DFT results

At the r2SCAN+rVV10 with HSE06 band edges level, $\mathrm{Vac_{Ag}}$ in monoclinic AgAuTeSe$_{3}$ (P2$_{1}$/m, #11) (growth conditions most conducive to defect formation) shows a formation energy with the Fermi level at midgap of 0.57 eV.

According to DFT-r2SCAN, AgMgVO4 (I-4) has a highest linear electro-optical (Pockels) coefficient of 4.09 pm/V, a maximum electro-optic figure of merit n³r of 24.7 pm/V and a max. EO figure of merit n³r/ε$_{r}$ (ε$_{r}$ parallel to the field) of 2.96 pm/V.

According to DFT-r2SCAN, Zr6CO2N3 (C2/m) (remark: metallic, and in good metals electrons carry most of the heat) has a ratio of bulk to shear moduli (K/G) of 1.84, a longitudinal speed of sound of 7.45 km/s, a transverse elastic wave velocity v$_{t}$ of 4.18 km/s, an average elastic wave velocity v$_{m}$ of 4.65 km/s, a Debye temperature θ$_{D}$ of 600 K and an amorphous limit of the lattice thermal conductivity of 1.7 W m⁻¹ K⁻¹.

At the DFT-r2SCAN level, tetragonal FrRb$_{2}$PdF$_{5}$ (P4/mbm, #127) shows an energy above the convex hull of 0.0 meV atom⁻¹, a mass per unit volume of 5.32 g/cm^3 and a ΔH$_{f}$ (incl. SOC) of -2.491 eV per atom.

At the PET-OMat-S (machine-learned potential) level, neutral $\mathrm{In_{Ir}}$ in tetragonal Ti$_{2}$Ir$_{2}$In (P4/mbm, #127) (relative to the pure elements, supercell of 40 atoms) shows an E$_{form}$ of 1.60 eV.

According to DFT-HSE06, C on As's site in Sr2MgAs2 (Cmc21) (site 4a at 0 0.17 0.73) has an acceptor ionization energy (0/-) of 0.74 eV and a trap depth E$_{c}$ − E$_{t}$ (0/-) of 1.11 eV.

At the HISS level, Ta4CO (C2/m) shows a density of states within about 0.2 eV of the Fermi energy of 0.331 states/eV per atom.

At the r2SCAN+rVV10 level, Tl2Sn3I8 (C2/m) shows an energy above the convex hull of 42 meV atom⁻¹, a cohesive energy E$_{c}$ of 2.61 eV per atom, a mass per unit volume of 5.18 g/cm^3 and a ΔH$_{f}$ (incl. SOC) of -0.511 eV per atom.

At the DFT-r2SCAN level, BaPt5Ga2 (Immm) shows a DOS at the Fermi level (SOC included) of 0.32 per eV per atom.

According to DFT-r2SCAN, Hf$_{0.5}$Lu$_{0.3}$La$_{0.12}$Si$_{0.08}$O$_{1.79}$ glass (remark: a learned potential made the glass) has a static dielectric constant of 16.587.

According to DFT-r2SCAN, hexagonal bismuth(III) phosphate (P3$_{1}$21, #152) has a B$_{0}$ of 64 GPa. Experimentally, BiPO4 (P21/c) has a bulk modulus of 117 GPa (high-pressure powder X-ray diffraction).

At the DFT-r2SCAN level, Lu on Hf's site next to Si on Hf's site in monoclinic HfO2 (P21/c) shows an acceptor ionization energy (0/-) of 0.36 eV.